rutile ZnF2 (P42/mnm): theory against experiment

Formation energy
- experiment: -764.4 kJ/mol, or -2.641 eV/atom (formation enthalpy, 298 K, fluorine bomb calorimetry)
- experiment: -764.9 kJ/mol, or -2.643 eV/atom (formation enthalpy, 298 K)
- calculated, hybrid DFT (HSE06): -2.499 eV/atom
- calculated, r2SCAN+rVV10: -2.619 eV/atom
- calculated, rev-vdW-DF2: -2.395 eV/atom
- calculated, DFT (r2SCAN): -2.591 eV/atom
- calculated, PET-OMATPES (a learned potential that was trained on r2SCAN), at its own relaxed structure and not DFT's: -2.581 eV/atom
- calculated, DFT-PBEsol: -2.3 eV/atom
- calculated, r2SCAN-L: -2.437 eV/atom
- calculated, DFT (LDA): -2.615 eV/atom
- calculated, HSEsol: -2.512 eV/atom
- calculated, MACE-MPA-0 (a learned potential that was trained on PBE), at its own relaxed structure and not DFT's: -2.293 eV/atom
- calculated, DFT-PBE: -2.293 eV/atom
- calculated, revPBE+D3: -2.171 eV/atom
- calculated, PBE0: -2.506 eV/atom
- calculated, optB86b-vdW: -2.409 eV/atom

Lattice constant a
- experiment: 4.704 Å (rutile, diffraction)
- experiment: 4.703 Å (tetragonal)
- calculated, OFR2: 4.697 Å
- calculated, HSEsol: 4.677 Å
- calculated, optB86b-vdW: 4.739 Å
- calculated, DFT (LDA): 4.63 Å
- calculated, BEEF-vdW: 4.832 Å
- calculated, B3LYP: 4.772 Å
- calculated, SCAN: 4.697 Å
- calculated, DFT (r2SCAN): 4.707 Å
- calculated, PBE0: 4.736 Å
- calculated, RPBE: 4.898 Å
- calculated, DFT-PBE: 4.801 Å
- calculated, r2SCAN0: 4.677 Å
- calculated, DFT-PBEsol: 4.719 Å
- calculated, hybrid DFT (HSE06): 4.74 Å

Volume
- experiment: 11.55 Å³/atom (diffraction)
- experiment: 11.56 Å³/atom (diffraction)
- calculated, PBE0: 11.74 Å³/atom
- calculated, PET-MAD-S 1.6 (machine-learned potential): 11.53 Å³/atom
- calculated, LAK: 11.73 Å³/atom
- calculated, SevenNet-0 (machine-learned potential): 12.23 Å³/atom
- calculated, PET-OMat (a learned potential that was trained on PBE), at its own relaxed structure and not DFT's: 12.23 Å³/atom
- calculated, WC: 11.36 Å³/atom
- calculated, r2SCANh: 11.45 Å³/atom
- calculated, r2SCAN, at 300 K with vibrations: 11.66 Å³/atom
- calculated, DFT-PBE: 12.2 Å³/atom
- calculated, hybrid DFT (HSE06): 11.77 Å³/atom
- calculated, DFT (r2SCAN): 11.53 Å³/atom
- calculated, AM05: 11.74 Å³/atom
- calculated, DFT-PBEsol: 11.61 Å³/atom
- calculated, PET-MAD (a learned potential that was trained on r2SCAN), at its own relaxed structure and not DFT's: 11.53 Å³/atom

Longitudinal speed of sound
- experiment: 5.643 km/s (rutile, 296 K, isotropic Hill average from single-crystal elastic constants, ultrasonic pulse)
- experiment: 5.737 km/s (rutile, 298 K, Hill average of single-crystal constants, ultrasonic pulse)
- calculated, DFT-PBEsol: 5.664 km/s
- calculated, DFT-PBE: 5.395 km/s
- calculated, SevenNet-l3i5 (machine-learned potential): 5.486 km/s
- calculated, DFT (r2SCAN): 5.8 km/s

Heat capacity at 300 K
- experiment: 65.65 J/(mol K) (heat capacity, rutile, 298 K)
- experiment: 65.7 J/(mol K) (heat capacity, 298.15 K, evaluated compilation)
- calculated, DFT-PBEsol: 65.52 J/(K mol ZnF2)

Highest zone-center phonon (calculated without LO-TO splitting)
- experiment: 522 cm⁻¹ (rutile, B2g Raman)
- calculated, MS2: 510 cm⁻¹
- calculated, DFT (LDA): 534 cm⁻¹
- calculated, PBE0: 513 cm⁻¹
- calculated, rVV10: 498 cm⁻¹
- calculated, r2SCAN+D3: 528 cm⁻¹
- calculated, DFT (r2SCAN): 521 cm⁻¹
- calculated, PBE+D3: 496 cm⁻¹
- calculated, LAK: 532 cm⁻¹
- calculated, DFT-PBE: 482.6 cm⁻¹
- calculated, hybrid DFT (HSE06): 511 cm⁻¹
- calculated, RPBE: 454 cm⁻¹
- calculated, DFT-PBEsol: 506.6 cm⁻¹
- calculated, PBE+U: 493 cm⁻¹
- calculated, revPBE: 460 cm⁻¹